Calculated properties

NaAlS$_2$ in I4/mcm, No. 140 / DFT-r2SCAN / net moment 0.00 μB/atom
Cs$_2$Nb$_3$Tc$_3$S$_6$ in P$\bar{6}$, No. 174 / r2SCAN+rVV10 / net moment 0.00 μB/atom
AgVP$_2$Se$_6$ in C2, No. 5 / DFT-PBE / net moment 0.20 μB/atom; vs observed: saturation moment per atom 0.15 μB (isothermal magnetization)
RbNaPb$_2$Se$_3$ in P1, No. 1 / r2SCAN+rVV10 / net moment 0.00 μB/atom